BaNiC2 (Amm2), holes
functional: HSE06 with spin–orbit coupling
thermopower S with 1e+18 carriers/cm³ at room temperature: 481 uV/K
thermopower S with 1e+19 carriers/cm³ at room temperature: 288 uV/K
thermopower S with 1e+20 carriers/cm³ at room temperature: 127 uV/K
thermopower S with 1e+21 carriers/cm³ at room temperature: 51 uV/K

Na2Sc3Cl8 (Cm)
functional: r2SCAN shifted to the HSE06 gap
calculated onset energy in excess of the band gap E_g: 0.08 eV
direct absorption onset at α = 10 μm⁻¹: 2.17 eV
direct absorption coefficient at 589 nm: 1.5 per μm
limiting efficiency of a 0.5-micrometre-thick solar cell based on the direct absorption spectrum: 28.3 %

CdCo₂O₃ (No. 156)
functional: TM
remark: not the ground state
average volume per atom: 13.1 Å³/atom

Al8Ge (I4/mmm), interstitial N
functional: r²SCAN
relaxation volume of one N interstitial: 12.3 Å3
change in total magnetic moment of the cell on adding one N atom: 0.00 μ_B

ZrCr2 (Cmcm)
functional: r²SCAN
elastic constant C44: 46.5 GPa
elastic constant C55: 52.4 GPa
elastic constant C66: 39.6 GPa

sodium sulfide (110) with a titanium nitride (100) overlayer, fit 2
functional: r2SCAN+rVV10
remark: this method failed a lab check: work of separation
work of separation: 0.483 J/m²

spinel MnO₄Rh₂
functional: r2SCAN+U
incompressibility: 189 GPa

Li2B2Se5 (C2/c)
functional: r2SCAN with spin–orbit coupling
intrinsic S at 900 K: -397 uV/K

LuMoO4Br (P-1), -0.8% uniaxial strain along [001]
functional: r²SCAN
lowest zone-center optical phonon frequency (negative if imaginary): 47.48 cm-1

CaCoP (C2/m)
functional: r²SCAN
interband ε_2 averaged over 800–2500 nm: 24

Ga₂PdZr (No. 62)
functional: r²SCAN
electron occupation of the 4d subshell per zirconium atom: 3.0
barycentre of the filled part of the Zr 4d band referenced to the Fermi energy: -2.45 eV
electron occupation of the 4d subshell per palladium atom: 9.2
barycentre of the filled part of the Pd 4d band referenced to the Fermi energy: -3.90 eV
electron occupation of the 4s subshell per gallium atom: 1.0
barycentre of the filled part of the Ga 4s band referenced to the Fermi energy: -7.30 eV

Cd₅S₄Te (No. 119)
functional: r2SCAN+rVV10
magnetic moment: 0.00 Bohr magnetons per atom

Na₃S₆TiU₂ (No. 12)
functional: r²SCAN
average partial charge on sodium by Bader partitioning: 0.86 e
average partial charge on uranium by Bader partitioning: 1.96 e
average partial charge on titanium by Bader partitioning: 1.56 e
average partial charge on sulfur by Bader partitioning: -1.35 e

(001) scheelite-type BaMoO₄ surface (No. 88), 2 O termination above BaMo
functional: r²SCAN
E − E_VBM of occupied surface states: 0.10 eV
mean in-plane tensile surface stress: 0.7 N/m

silicon (100) with a Mo₂GaC (0001) overlayer
functional: r2SCAN+rVV10
minimum distance across the interface d_min: 2.48 Å
dipole-induced potential shift at the interface: 0.116 eV

AgAuLi₂S₄Sn (No. 23)
functional: r²SCAN
electron band mass: 0.28 m_e

barium selenide (100)/cubic zirconia (110) heterojunction
functional: r2SCAN+rVV10 with HSE06 band edges
valence band discontinuity ΔE_v (positive if higher in BaSe): 1.97 eV
conduction band discontinuity ΔE_c (positive if higher in BaSe): -0.362 eV

Cu₂MgSSe₃Si (No. 8), Se vacancy, site 2a at 0.64 0 0.23, in the growth that favours it most
functional: r2SCAN with HSE06 band edges
formation energy with the Fermi level at midgap: 2.42 eV

Ga₃Ge₄PdSr₂ (No. 115)
functional: r²SCAN
Sr-4d N(E_F) per eV per Sr atom: 0.20
Pd-4d N(E_F) per eV per Pd atom: 0.23
Ga-4s N(E_F) per eV per Ga atom: 0.065
Ga-4p N(E_F) per eV per Ga atom: 0.16
Ge-4s N(E_F) per eV per Ge atom: 0.052
Ge-4p N(E_F) per eV per Ge atom: 0.31

Ca₂Cl₅Tl (No. 63)
functional: a hybrid's calculation of manganese's light (HSE06 ΔSCF on r2SCAN+U's structure, scaled to measurement)
photon energy of Mn(II) emission: 1.938 eV

Nb₂Se₆Sn₃Ta (No. 189)
functional: r²SCAN
remark: doubtful: the k-mesh, or the interpolation on it, may be too coarse
density of states within about 0.4 eV of the Fermi energy: 0.413 states/eV per atom
mixing energy relative to TaSnSe₂ and NbSnSe₂ in the P6̄m2 structure: -0.915 meV per atom

PdGeF6 (R-3), at 600 K
functional: r²SCAN
lattice thermal conductivity κ_L: 3.5 W m⁻¹ K⁻¹
isotopically pure κ_ph: 3.5 W m⁻¹ K⁻¹
lattice thermal conductivity including grain-boundary scattering (100 nm grains): 2.7 W m⁻¹ K⁻¹
thermal diffusivity of the lattice: 1.1 mm²/s
ρc_v: 3.13 MJ/(m³ K)
heat-capacity-weighted relative anharmonic linewidth (% of phonon frequency): 5.6

As₂CdEuMg (No. 156)
functional: r²SCAN
electron occupation of the 5d subshell per europium atom: 1.6
electron occupation of the 4f subshell per europium atom: 6.9
barycentre of the filled part of the Eu 4f band referenced to the Fermi energy: -0.38 eV
electron occupation of the 4d subshell per cadmium atom: 10
barycentre of the filled part of the Cd 4d band referenced to the Fermi energy: -9.91 eV
electron occupation of the 4s subshell per arsenic atom: 1.6

AgS₂ (No. 13)
functional: r²SCAN
Ag-4d N(E_F) per eV per Ag atom: 0.078
S-3p N(E_F) per eV per S atom: 0.17

CuPd₂Y₈ (No. 12)
functional: r²SCAN
EFG V_zz (Pd): -10.4 ×10²¹ V/m²
η of the EFG at Pd: 0.50
magnitude of the Pd quadrupole coupling constant: 166 MHz
highest NQR transition frequency for Pd: 47.7 MHz
EFG V_zz (Cu): 1.26 ×10²¹ V/m²
η of the EFG at Cu: 0.83

LaScRh2Ga2 (P-3m1)
functional: r²SCAN
electron occupation of the 4d subshell per rhodium atom: 8.4
barycentre of the filled part of the Rh 4d band referenced to the Fermi energy: -2.66 eV
electron occupation of the 4s subshell per gallium atom: 1.2
barycentre of the filled part of the Ga 4s band referenced to the Fermi energy: -6.62 eV
electron occupation of the 4p subshell per gallium atom: 2.2
barycentre of the filled part of the Ga 4p band referenced to the Fermi energy: -2.53 eV

NbRh (P4/mmm)
functional: r²SCAN
pressure derivative of the highest mode frequency: 2.4 cm-1/GPa
−d ln ω_max/d ln V: 2.57
minimum phonon Gruneisen parameter with a low-frequency cutoff of 50 cm-1: 2.57
incompressibility: 236 GPa

hexagonal La2O3 (P-3m1), N on O's site next to a vacancy of La
functional: r²SCAN
(2+/+) charge transition level above the VBM: 1.60 eV
(3-/4-) charge transition level above the VBM: 2.30 eV

ZrSi2-type Ge₂Lu
functional: r²SCAN
DOS(E_F): 0.37 per eV per atom

AgO₃Se (No. 12)
functional: r2SCAN+rVV10
remark: without LO-TO splitting
top zone-centre optical mode: 802 cm-1

AlMoO₆V (No. 102), at 600 K
functional: r2SCAN+U
cubic-to-harmonic force ratio in percent at classical thermal displacements: 19
4ph percentage of the scattering rate of heat-carrying modes: 17
off-diagonal contribution to lattice thermal conductivity in percent: 33

orthorhombic NaO₃Ta (No. 62), at 600 K
functional: r²SCAN
upper cut-off frequency enclosing 50% of the integrated spectral thermal conductivity κ(ω): 94 cm-1
upper cut-off frequency enclosing 90% of the integrated spectral thermal conductivity κ(ω): 378 cm-1